Ba₂AcRhO₆ (No. 12)
functional: r2SCAN
Rh–O nearest-neighbor distance: 1.94 angstrom
Ac–O nearest-neighbor distance: 2.41 angstrom
Ba–O nearest-neighbor distance: 2.77 angstrom

Ba₂ZnSi₂O₇ (No. 15), Pr on the Ba site
functional: r²SCAN with HSE06 band edges
remark: further charges may be stable
N_unpaired (excluding 4f, q = +1): 0.00
N_unpaired (excluding 4f, q = 0): 1

La₃Rh₂Si₄ (No. 12)
functional: r2SCAN
ρλ along the worst axis: 33.4 ×10⁻¹⁶ Ω m²

Ta4IrRhCo2 (Amm2)
functional: PBEsol
V/N: 15 Å^3/atom

Pt₂SnSi (No. 11)
functional: PBEsol
heat of formation: -0.6 eV atom⁻¹

La₂Cu₃Ga₄Al (No. 115)
functional: r2SCAN
incompressibility: 91 GPa

MgZn₅O₆ (No. 3), Cu on the Zn site (site 1 of 3), 1 of 10 replaced
functional: WC
total magnetic moment per cell: 1 μB
largest local magnetic moment (spin contribution): 0.566 μB

m-HfO₂, F–vacancy defect pair (F(O)–v(Hf))
functional: r2SCAN
energy of the lowest-lying structure found with net charge -3 and pair distance 3.57 Å, referenced to the closest pair: 0.98 eV
energy of the lowest-lying structure found with net charge -3 and pair distance 3.73 Å, referenced to the closest pair: 1.10 eV
energy of the lowest-lying structure found with net charge -3 and pair distance 3.92 Å, referenced to the closest pair: 1.07 eV
energy of the lowest-lying structure found with net charge -3 and pair distance 4.28 Å, referenced to the closest pair: 1.06 eV
energy of the lowest-lying structure found with net charge -3 and pair distance 4.52 Å, referenced to the closest pair: 1.14 eV
energy of the lowest-lying structure found with net charge -3 and pair distance 4.77 Å, referenced to the closest pair: 1.03 eV

Tl₂LaSbS₄ (No. 5)
functional: DD-RSH-CAM with spin-orbit coupling
computed bandgap energy: 1.6 eV

Ba2AuAl7 (P4mm)
functional: r2SCAN
ħω_p: 3.70 eV
Fermi-surface rms average of v_F: 5.99 ×10⁵ m/s
product of electrical resistivity ρ and carrier mean free path λ: 23.0 ×10⁻¹⁶ Ω m²
ω_p,min: 3.09 eV
Drude plasma energy (maximum over directions): 3.97 eV
resistivity–mean free path product along the best axis: 19.8 ×10⁻¹⁶ Ω m²

Ni₃(BO₃)₂ (No. 58)
functional: r²SCAN+U
electron band mass: 18.00 m0

Mg₃Sb₂ (No. 164), +0.5% axial strain in the [0001] direction
functional: r2SCAN
softest optical mode frequency at q = 0 (negative if unstable): 77.08 cm⁻¹
lattice thermal conductivity at room temperature, averaged over x, y and z: 1.399 W/(m·K)
κ_L perpendicular to c at room temperature: 1.315 W/(m·K)
orientation-averaged phonon thermal conductivity at room temperature for isotopically pure material: 1.411 W/(m·K)
experiment: unstrained Mg3Sb2 (P-3m1): thermal conductivity 1.4 W/(m K) (300 K), thermal conductivity 1.55 W/(m K) (single crystal, in the basal plane, steady state below 300 K)

Ca2Pd2Cu (C2/c)
functional: r2SCAN
mean atoms-in-molecules (AIM) basin volume for Ca: 14.3 Å3
mean atoms-in-molecules (AIM) basin volume for Pd: 26.4 Å3
mean atoms-in-molecules (AIM) basin volume for Cu: 20.9 Å3

RhPdAl₂ (No. 123)
functional: r2SCAN
remark: metallic, and in good metals electrons carry most of the heat
B/G: 2.63
longitudinal speed of sound: 5.99 km s⁻¹
transverse acoustic velocity: 3.01 km s⁻¹
average speed of sound: 3.37 km s⁻¹
Debye characteristic temperature: 419 K
κ_min: 1.2 W/(m·K)

NbSnS2Se2 (P-6m2), at 1.5 GPa
functional: r²SCAN+D3(BJ)
softest optical mode frequency at q = 0 (negative if unstable): 24.26 cm⁻¹

Li2SnBr6 (P-31m)
functional: MACE-MPA-0+D3(BJ) (machine-learned potential)
G_VRH: 9.27 GPa
VRH Young's modulus: 23.45 GPa
C11: 40.81 GPa
C12: 9.96 GPa
C13: 4.50 GPa
C33: 32.09 GPa